LDA gives Ca$_2$CdAs$_2$ (No. 36) a formation energy of -1.00 eV/atom. r2SCAN+rVV10 gives Ta$_2$VTe$_6$ (No. 12) a density of states at the Fermi energy of 0.26 per eV per atom. PET-OMat-S (machine-learned potential) gives Cr$_2$Mn$_3$Al (No. 123) (P = 10 GPa) a frequency of the lowest Γ-point optical mode (negative values denote imaginary frequencies) of 147.2 cm^-1. r2SCAN predicts that Ca$_2$Ag$_3$Al$_5$ (No. 72) has an average Bader volume per Ca atom of 14.7 Å^3, an average Bader volume per Ag atom of 30.5 Å^3 and an average Bader volume per Al atom of 16.9 Å^3. HSE06 predicts that the ($\mathrm{H_{i}}$ + $\mathrm{H_{i}}$) complex in sinoite (Si$_2$N$_2$O) (remark: the host may rearrange around H_i–H_i(-2)) has a (0/2-) CTL above the VBM of 5.53 eV and a (0/2-) CTL below the CBM of 1.08 eV. r2SCAN+rVV10 gives C$_{12}$H$_{12}$Cu$_2$N$_2$O$_{10}$ (No. 2) a V/N of 8.8 Å³ per atom. In the lab, it shows a volume of 9.45 Å³/atom (293 K, diffraction). r2SCAN+rVV10 predicts that NaMgF$_3$(101) (Pnma) on RbLaO$_2$(10-14) (R-3m) has a work per unit area to separate the interface into two free surfaces of 1.59 J/m2, a shortest film–substrate distance of 2.05 Å and an interfacial dipole energy of 1.79 eV. r2SCAN+rVV10 predicts that La$_4$SiPBr$_2$ (No. 10) has a density of states at the Fermi energy of 0.48 per eV per atom. r2SCAN+rVV10 predicts that CaV$_3$O$_5$ (No. 63) has a net magnetic moment μ of 0.00 μB/atom. r2SCAN predicts that Ti$_2$Mo$_3$Si$_3$ (No. 72) has an interband imaginary permittivity ε″ at 3 eV of 19 and an interband imaginary permittivity ε″ at 5 eV of 10. r2SCAN gives LaAl12 (I4/mmm) an oxygen adsorption energy calculated with the r²SCAN functional of -2.024 eV. r2SCAN+U gives beta-NiC$_2$O$_4$ (remark: without LO-TO splitting) a highest optical phonon frequency at Γ of 1643 cm^-1. r2SCAN gives DyPd2Ge2 (I4/mmm) an interband imaginary permittivity ε″ at 3 eV of 9.1 and an interband imaginary permittivity ε″ at 5 eV of 8.2. HSE06 predicts that AlB$_2$As$_3$ (No. 186) has a theoretical E$_{gap}$ of 0.84 eV. r2SCAN predicts that Remeika phase Sm$_3$Ir$_4$Sn$_{13}$ has an occupation n_5d per Sm atom of 2.2, a centre of gravity of the occupied Sm 5d states with respect to the Fermi energy of -2.92 eV, an occupation n_5d per Ir atom of 8.2, a centre of gravity of the occupied Ir 5d states with respect to the Fermi energy of -3.17 eV, an occupation n_5s per Sn atom of 1.4 and a centre of gravity of the occupied Sn 5s states with respect to the Fermi energy of -7.51 eV. HSE06 predicts that the (10-1) surface of titanite-type CaSi2O5 (C2/c) (ending in half a plane of SiO2 over O, from the bulk band edges) has a valence band maximum below the vacuum level of 7.87 eV. MACE-MPA-0 (machine-learned potential) predicts that K4OBrI (I4mm) has a formation energy of -1.51 eV/atom. r2SCAN gives La$_2$AuIn$_8$ (No. 123) an unscreened free-carrier plasma energy ħω_p of 4.56 eV, a smallest principal Drude plasma energy ħω_p of 3.55 eV, an energy of the lowest-lying plasmon of 11.77 eV, a plasmonic quality factor −ε$_1$/ε$_2$ at 633 nm of 0.66, a solar absorptance α$_s$ (opaque) of 29 % and a visible light transmission (VLT) through a 10 nm film of 20 %. PBEsol gives TaAu4 (C2/m) (on the lattice of VAu4) a N(E) within ~0.4 eV of E$_F$ of 0.691 states/eV per atom and a frequency of the highest optical mode at Γ in the computed cell of 168.8 cm^-1. r2SCAN+DMFT at 600 K with a fixed double counting, paramagnetic gives TaMn (No. 166) an E$_g$ (DMFT, paramagnetic) of 0.0 eV, a max. local √⟨m_z²⟩ (DMFT) of 2.14 μ_B and a largest screened local moment along one axis from paramagnetic DMFT of 0.74 μ_B. r2SCAN predicts that a (1-10) slab of Mg$_5$PtV$_{12}$O$_{36}$ (No. 2) has a valence band maximum below the vacuum level of 6.75 eV. PBEsol gives Mn$_3$Ta$_5$ (No. 123) a N(E) within ~0.2 eV of E$_F$ of 0.370 states/eV per atom. r2SCAN predicts that Sc2Ga3Al (P63/mmc) has a Sc 3d partial density of states at the Fermi level per eV per Sc atom of 0.95, a Ga 4s partial density of states at the Fermi level per eV per Ga atom of 0.024, a Ga 4p partial density of states at the Fermi level per eV per Ga atom of 0.19 and an Al 3p partial density of states at the Fermi level per eV per Al atom of 0.14. HSE06 + spin-orbit coupling gives mobile electrons in Ca$_5$Ga$_6$O$_{14}$ (No. 36) a Seebeck coefficient at room temperature and a carrier concentration of 1e+18 cm⁻³ of -374 uV/K, a Seebeck coefficient at room temperature and a carrier concentration of 1e+19 cm⁻³ of -186 uV/K and a Seebeck coefficient at room temperature and a carrier concentration of 1e+20 cm⁻³ of -55 uV/K. r2SCAN predicts that LaPd$_4$Ga (No. 65) has a rigidity modulus of 44.2 GPa, a modulus of elasticity of 119 GPa, a negative ratio of transverse to axial strain of 0.35, a crystallographic density D$_x$ of 9.67 g/cm^3, a bulk modulus −V(∂P/∂V) of 133 GPa and a universal elastic anisotropy index of 0.62. r2SCAN predicts that L12 TaRh3 (Pm-3m) (+6.75% shear strain between [110] and [001]) (remark: without LO-TO splitting) has a highest optical phonon frequency at Γ of 264 cm^-1. r2SCAN+U predicts that Ba3Zr2MoO9 (C2/m) has an elastic stiffness constant C$_{11}$ of 278 GPa, an elastic stiffness constant C$_{12}$ of 96.2 GPa, an elastic stiffness constant C$_{13}$ of 115 GPa, an elastic stiffness constant C$_{22}$ of 303 GPa, an elastic stiffness constant C$_{23}$ of 106 GPa and an elastic stiffness constant C$_{33}$ of 277 GPa. r2SCAN+rVV10 gives Hg$_3$Cd$_3$P$_2$Cl$_6$ (No. 164) an occupation n_3p per Cl atom of 5.7 and a centre of gravity of the occupied Cl 3p states with respect to the top of the valence band of -2.02 eV. r2SCAN shifted to the HSE06 gap gives ScPO$_4$ (No. 63) an optical absorption edge at 1 μm⁻¹ (direct transitions only) of 5.90 eV, a theoretical absorption onset relative to the band gap of 0.46 eV, an optical absorption edge at 10 μm⁻¹ (direct transitions only) of 6.86 eV, a 589 nm absorption coefficient due to k-conserving transitions of 0.00 per μm and a theoretical maximum power conversion efficiency of a 0.5 μm thick solar cell from direct absorption of 0.0 %. r2SCAN+rVV10 gives Ba$_6$PN$_2$ (No. 12) a cohesive energy of 3.66 eV/atom and a crystallographic density D$_x$ of 4.15 g/cm^3. r2SCAN predicts that Mg3(BO3)F3 (P63/m) has an electron effective mass m* of 0.52 mₑ. r2SCAN + spin-orbit coupling gives K$_2$AgZnBr$_5$ (No. 36) a valence-band spin-splitting energy of 2 meV, a spin-splitting parameter α of the valence band of 0.05 eV Å, a conduction band spin-splitting energy of 0.00 meV and a conduction-band spin-splitting coefficient α of 0.08 eV Å.